r²SCAN gives YScIn₂ (Pmmm) a compression modulus of 66 GPa.

PBEsol predicts that Zr₈C₄O₃ (C2/m) has a compression modulus of 207 GPa.

r²SCAN predicts that ScP5 (P21/m) has a compression modulus of 73 GPa.

r²SCAN predicts that Ca₂HgPb (Fm3̄m) has a compression modulus of 38 GPa.

r²SCAN gives TiTa₄Mo (F4̄3m) a compression modulus of 184 GPa.

r²SCAN predicts that Ta₄InSnC₂ (P6̄m2) has a compression modulus of 183 GPa.

r²SCAN predicts that BaCa₂MgAu₄ (R3̄m) has a compression modulus of 38 GPa.

r²SCAN gives PdSb3 (Im-3) a compression modulus of 76 GPa.

PBEsol predicts that FeCo₆Ni₅ (Immm) has a compression modulus of 232 GPa.

r2SCAN+rVV10 predicts that cubic barium zirconate has a compression modulus of 168 GPa.

r²SCAN predicts that V₈Ga (I4/mmm) has a compression modulus of 153 GPa.

MACE-MPA-0 (machine-learned potential) predicts that V₄TiO₈ (C2/m) (remark: not the ground state) has a compression modulus of 113 GPa.

In experiments on ThO2 (Fm-3m), the bulk modulus is 193 GPa (fluorite, single crystal, from stiffness constants). PBE gives thorianite (thoria) a compression modulus of 188 GPa.

In experiments on CaZrO3 (Pnma), the bulk modulus is 154 GPa (high-pressure diffraction). r²SCAN gives calcium zirconate (R3̄) a compression modulus of 138 GPa.

r2SCAN+rVV10 predicts that HgNbHS₂ (P6̄m2) has a compression modulus of 47 GPa.

r2SCAN+U predicts that Fe₃In₂O₆ (P1̄) has a compression modulus of 113 GPa.